Task: estimate the DFT (r2SCAN) result for Ru4TaZr3 (R-3m).
Answer: volume 16.9 Å³/atom

Q: What does DFT (LDA) give for PbSnGe2Te6 (P312)?
A: The volume is 30.6 Å³/atom.

Q: What does DFT (r2SCAN) give for AuPd4Rh (C2/m)?
A: The volume is 15.2 Å³/atom.

Q: What does hybrid DFT (HSE06) give for Al4NPAs2 (P-42m) (-2% biaxial strain in the (001) plane)?
A: The volume is 18.0 Å³/atom.

Task: estimate the DFT (r2SCAN) result for SnPdFe2 (P3m1).
Answer: volume 15.9 Å³/atom

Task: estimate the DFT (r2SCAN) result for Ga8CuSc2 (P4/mmm).
Answer: volume 16.7 Å³/atom

Q: What does SevenNet-0+D3(BJ) (machine-learned potential) give for ordered Hf0.75Zr0.25O2 (P2/m)?
A: The volume is 12.7 Å³/atom.

Q: What does DFT (PBEsol) give for Re3Si (Pm-3n)?
A: The volume is 14.1 Å³/atom.

Q: What does DFT (PBEsol) give for ordered Zr0.5Ti1.5Si (Fmm2)?
A: The volume is 16.1 Å³/atom.

Task: estimate the BEEF-vdW result for SiC (P-6m2).
Answer: volume 14.9 Å³/atom
In the lab, SiC (R3m) shows a volume of 10.36 Å³/atom (diffraction).

Task: estimate the DFT (r2SCAN) result for Al3NiHf2 (R-3m).
Answer: volume 16.1 Å³/atom

Q: What does DFT (PBEsol) give for TiGe2 (I4/mmm)?
A: The volume is 15.7 Å³/atom.
Experiment gives TiGe2 (Fddd) a volume of 15.97 Å³/atom (diffraction).

Task: estimate the DFT (r2SCAN) result for PtRuTi (Cm).
Answer: volume 14.7 Å³/atom

Q: What does MACE-MPA-0 (machine-learned potential) give for Al5Ru (Pmmm)?
A: The volume is 15.1 Å³/atom.

Q: What does SG4 give for AgTaZr (P4/nmm)?
A: The volume is 18.7 Å³/atom.

Task: estimate the r2SCAN+rVV10 result for In3SbS6 (P21/m).
Answer: volume 24.1 Å³/atom